{"formula": "Sc6PdSb2", "sg": "P-62m", "xc": "r2SCAN", "Sc–Pd nearest-neighbor distance [Å]": 2.72, "Sc–Sb nearest-neighbor distance [Å]": 2.99}
{"formula": "PtAlTaO6", "sg": "P42nm", "case": "holes in the valence band", "xc": "r2SCAN with spin–orbit coupling", "max. power factor/τ (T = 300 K) [×10¹⁰ W/(m K² s)]": 17, "max. power factor/τ (T = 600 K) [×10¹⁰ W/(m K² s)]": 24, "max. power factor/τ (T = 900 K) [×10¹⁰ W/(m K² s)]": 25}
{"formula": "Ca6InO8", "sg": "Fm-3m", "xc": "r2SCAN", "DOS(EF) [per eV per atom]": 0.31}
{"formula": "CaPd6As4", "sg": "P-6m2", "xc": "r2SCAN", "C11 [GPa]": 180, "C12 [GPa]": 124, "C13 [GPa]": 106, "C33 [GPa]": 162, "C44 [GPa]": 28.8}
{"formula": "InF2", "sg": "C2/c", "case": "at 300 K", "xc": "r2SCAN", "3rd-order/2nd-order force ratio in percent for thermal displacements with classical statistics": 24, "100 × τ_4ph⁻¹/τ_total⁻¹ for heat-carrying modes": 25, "Wigner coherence term as a percentage of total κL": 32}
{"formula": "Ti6CN2O3", "sg": "P-1", "xc": "PBEsol+DMFT", "largest persistent d-electron local moment in the paramagnet [Bohr magnetons]": 0.129, "maximum short-time (τ = 0) d-shell moment [Bohr magnetons]": 1.484}
{"formula": "NdP5", "sg": "P21/m", "case": "at 300 K", "xc": "r2SCAN", "3rd-order/2nd-order force ratio in percent for thermal displacements with classical statistics": 16, "100 × τ_4ph⁻¹/τ_total⁻¹ for heat-carrying modes": 4, "Wigner coherence term as a percentage of total κL": 1}
{"formula": "Zr3Cu4Si4", "sg": "Immm", "xc": "r2SCAN", "reflectance at 450 nm [%]": 53, "reflectance at 550 nm [%]": 52, "reflectance at 633 nm [%]": 49, "reflectance at 650 nm [%]": 48}
{"formula": "Ga4BP5", "sg": "I-4", "xc": "r2SCAN", "ΔEf [eV/atom]": -0.4}
{"formula": "Ag on GaAs (001)", "xc": "r2SCAN with HSE06 band edges", "remark": "this method failed a lab check: a barrier's change between two contacts on one III–V crystal; this method failed a lab check: a barrier's change between two nitrides or other such compounds on Si or Ge", "Schottky barrier height for electrons [eV]": 0.77, "Schottky barrier height for holes [eV]": 0.45, "expt.": "Ag on GaAs: Schottky barrier for electrons = 0.85 eV ((100) face, 300 K, n-type, CE surface, I-V), Schottky barrier for holes = 0.44 eV (300 K, p-type)"}
{"formula": "LaCuTe2", "sg": "Pnma", "xc": "r2SCAN+rVV10", "theoretical density [g cm⁻³]": 6.08, "energy relative to competing phases [meV/atom]": 120, "E_coh [eV/atom]": 4.43}
{"formula": "C6H8CdClO3P", "sg": "C2/c", "xc": "r2SCAN+rVV10", "C11 [GPa]": 42.3, "C12 [GPa]": 16.0, "C13 [GPa]": 17.0, "C22 [GPa]": 48.1, "C23 [GPa]": 18.3, "C33 [GPa]": 34.0}
{"formula": "Hg3AsI3", "sg": "Pm", "xc": "r2SCAN+rVV10", "calculated minimum direct energy gap [eV]": 0.62, "calculated Eg (with SOC) [eV]": 0.55}
{"formula": "monoclinic GaTe", "sg": "C2/m", "xc": "r2SCAN+rVV10", "remark": "doubtful: it includes the strain energy of another functional's geometry", "ΔEf [eV/atom]": -0.4, "expt.": "formation enthalpy = -78 kJ/mol, or -0.40421 eV/atom (298 K, calorimetry)"}
{"formula": "Mg2Ag4In3", "sg": "R-3m", "xc": "r2SCAN", "imaginary part of the interband dielectric function at 0.5 eV": 33, "imaginary part of the interband dielectric function at 0.75 eV": 23, "imaginary part of the interband dielectric function at 1 eV": 26, "imaginary part of the interband dielectric function at 1.25 eV": 36, "imaginary part of the interband dielectric function at 1.5 eV": 37, "imaginary part of the interband dielectric function at 2 eV": 24}
{"formula": "PdNi6", "sg": "C2/m", "xc": "PBEsol+DMFT", "largest persistent d-electron local moment in the paramagnet [Bohr magnetons]": 0.418, "maximum short-time (τ = 0) d-shell moment [Bohr magnetons]": 1.048, "m*/m_band": 2.475}
{"formula": "NbFeIrPt", "sg": "I-4m2", "xc": "r2SCAN with spin–orbit coupling", "m_orb(Fe) for M ∥ c [Bohr magnetons]": 0.057}
{"formula": "BaAg", "sg": "Cmcm", "xc": "r2SCAN", "mean atomic volume [Å3/atom]": 36, "expt.": "BaAg (Pnma): volume = 35.86 Å³/atom (diffraction)"}
{"formula": "MgLaNi4", "sg": "F-43m", "case": "neutral La vacancy, 24-atom cell, from the pure elements", "xc": "PBEsol", "defect formation enthalpy ΔHf [eV]": 2.8}
{"formula": "Hf4ZrMo", "sg": "C2/m", "xc": "r2SCAN", "small-sphere absorption in water over the 400–700 nm range [μm²/μm³]": 14, "small-sphere absorption in water over the 700–1350 nm range [μm²/μm³]": 5.9}
{"formula": "Ca3S2Se", "sg": "P-3m1", "xc": "WC", "mh* (harmonic average over directions) [mₑ]": 0.488}
{"formula": "Tl2TeF", "sg": "C2/m", "xc": "r2SCAN+rVV10", "energy above the hull (EAH) [meV/atom]": 59, "E_coh [eV/atom]": 3.05, "theoretical density [g cm⁻³]": 7.98, "formation energy per atom including spin-orbit coupling [eV/atom]": -0.951}
{"formula": "AgAuCuTaTe4", "sg": "P222", "xc": "PET-MAD-S 1.6 (machine-learned potential)", "mean atomic volume [Å3/atom]": 30}
{"formula": "Cs4ZnSb2", "sg": "R-3m", "xc": "r2SCAN+rVV10", "electron effective mass for density of states calculations [mₑ]": 0.30, "conduction-band effective DOS at 300 K [cm^-3]": 4.1e+18, "E_CB2 − E_CB1 [eV]": 0.76, "effective mass (holes) [mₑ]": 1.6, "hole density-of-states effective mass [mₑ]": 3.2, "valence-band effective DOS at 300 K [cm^-3]": 1.4e+20}